With r2SCAN and r2SCAN+rVV10, we obtain for ordered Cd0.5Zn0.5Se (space group P3m1, no. 156) a largest Pockels coefficient of 3.90 pm/V, a largest n3r of 65.5 pm/V and a largest n3r over the permittivity along the field of 6.75 pm/V.
With r2SCAN+rVV10, we obtain for NiZrTe2 (space group Cmce) an electrons per atom (filled shells, Ni 3d) of 8.9, a band centre from the Fermi level (filled shells, Ni 3d) of -1.95 eV, an electrons per atom (filled shells, Zr 4d) of 3.1, a band centre from the Fermi level (filled shells, Zr 4d) of -2.73 eV, an electrons per atom (filled shells, Te 5s) of 1.8 and a band centre from the Fermi level (filled shells, Te 5s) of -11.59 eV.
Calculations on B4C (space group Cm) (at 600 K) with DFT (r2SCAN) yield a cubic forces at classical thermal displacements percent of harmonic of 16, a four phonon percent of heat carrying phonons scattering of 3 and a tunnelling percent of conductivity of 2.
Calculations on Sc2YLa3O6 (space group C2/m, no. 12) (uniaxial strain ε = +1% along [001]) with DFT (r2SCAN) yield a volume of 20.0 Å³/atom.
Calculations on VNiF6 (space group P-1, no. 2) with r2SCAN+U yield a mean spins with what they induce (Ni) of 2 μB and a mean spins with what they induce (V) of 1 μB.
Calculations on Gd2Ba3P4S16 (space group Pbcn, no. 60) (using the r²SCAN-relaxed structure) with LAK yield a computed band gap of 2.91 eV.
Calculations on K2H2S (space group I4/mmm, no. 139) with DFT (r2SCAN) yield an energy above hull of 0.0 meV/atom, a cohesive energy of 2.63 eV/atom and a density of 1.82 g/cm³.
With r2SCAN+rVV10, we obtain for BiAlCdTe (space group R3m, no. 160) a mean on site force constant (Cd) of 77 N/m, a mean on site force constant (Al) of 115 N/m, a mean on site force constant (Bi) of 123 N/m and a mean on site force constant (Te) of 110 N/m.
Calculations on RbNiRhCl6 (space group P312) with r2SCAN+U+rVV10 yield an other spins edge below the valence band top of 0.00 eV and an other spins edge above the conduction band bottom of 0.02 eV.
Calculations on P6/mmm YSi2(10-10) on P-4m2 AlGaAs2(001) [zincblende (100)] with r2SCAN+rVV10 (remark: this method failed a lab check: work of separation) yield a work of separation of 1.38 J/m².
Calculations on the 189Os Mössbauer resonance in RhOsCe2As2O2 (space group P-4m2, no. 115) with DFT (r2SCAN) yield an isomer shift against a source of ¹⁸⁹Ir (Os) of 0.71 mm/s.
With DFT (r2SCAN), we obtain for PdCuOSe (100) (space group P4/nmm, no. 129) (outermost layer PdCuOSe, subsurface PdCuOSe) a work function of 5.17 eV.
Calculations on hexagonal WC with DFT-PBEsol yield a bulk modulus of 410 GPa. When it is measured, the bulk modulus is 411.8 GPa (powder, synchrotron XRD in a diamond anvil cell to 50 GPa).
Calculations on aeschynite-type Ta2CaO6 with r2SCAN+D4 yield a static dielectric constant of 38.5. Measurements on Ta2CaO6 (phase not stated) find a static permittivity of 21.2 (ceramic, microwave frequency).
Calculations on ordered Ga0.25Al0.75As0.5Sb0.5 (space group P3m1, no. 156) (+3.38% [0001]/[11-20] shear strain) with PET-OMat-S (machine-learned potential) (remark: without LO-TO splitting) yield a highest zone-center phonon of 353 cm-1.
Calculations on LiSiH6I (space group P1, no. 1) with r2SCAN+rVV10 yield a mean Bader basin volume (Li) of 4.1 Å³, a mean Bader basin volume (Si) of 6.8 Å³, a mean Bader basin volume (H) of 12.6 Å³ and a mean Bader basin volume (I) of 60.5 Å³.
Calculations on SnGaRh2Ba (space group I4mm, no. 107) with DFT (r2SCAN) yield a states at the Fermi level of 0.38 per eV per atom.
With r2SCAN+rVV10, we obtain for CsAg2PSe4 (space group I222) a distance to the next valence band of 0.85 eV.
With MACE-MPA-0 (machine-learned potential), we obtain for the (100) surface of ZrRh2 (space group Pnma) (11.1 Å film) a surface energy of 2.07 J/m2.
Calculations on F vacancy in KBOF2 (space group P21/c) (site 4e at 0.49 0.65 0.07) with r2SCAN with HSE06 band edges (remark: further charges may be stable) yield a unpaired electrons (charge +1) of 0.00, a unpaired electrons (charge 0) of 1 and a unpaired electrons (charge -1) of 0.00.
With r2SCAN+rVV10, we obtain for SrK2CsCl5 (space group Immm, no. 71) a hole mass (along b) of 0.92 m_e and a hole mass (along c) of 42 m_e.
With hybrid DFT (HSE06), we obtain for Sr2PtSbN (space group P4/mmm) a computed band gap of 0.00 eV.
With DFT (r2SCAN), we obtain for VPdSi2 (space group P4/mmm) a resistivity times mean free path, ρλ (in the basal plane) of 7.542 10⁻¹⁶ Ω m² and a resistivity times mean free path, ρλ (along c) of 10.32 10⁻¹⁶ Ω m².
With r2SCAN + spin-orbit coupling, we obtain for holes in La4N2Te2S (space group C2/m) (remark: The undoped crystal's own electrons and holes change the coefficient by 10 μV/K or more up to 10¹⁹ per cm³ at 900 K, and the second set's often at heavier doping and lower temperature too. Those values hang on the gap, and on giving electrons and holes the same relaxation time. r2SCAN usually makes a gap too narrow. HSE06 gives these bands a gap of 1.10 eV) a Seebeck coefficient at 900 K (doping 1e+18 per cm³) of 194 μV/K, a Seebeck coefficient at 900 K (doping 1e+19 per cm³) of 431 μV/K, a Seebeck coefficient at 900 K (doping 1e+20 per cm³) of 262 μV/K and a Seebeck coefficient at 900 K (doping 1e+21 per cm³) of 108 μV/K.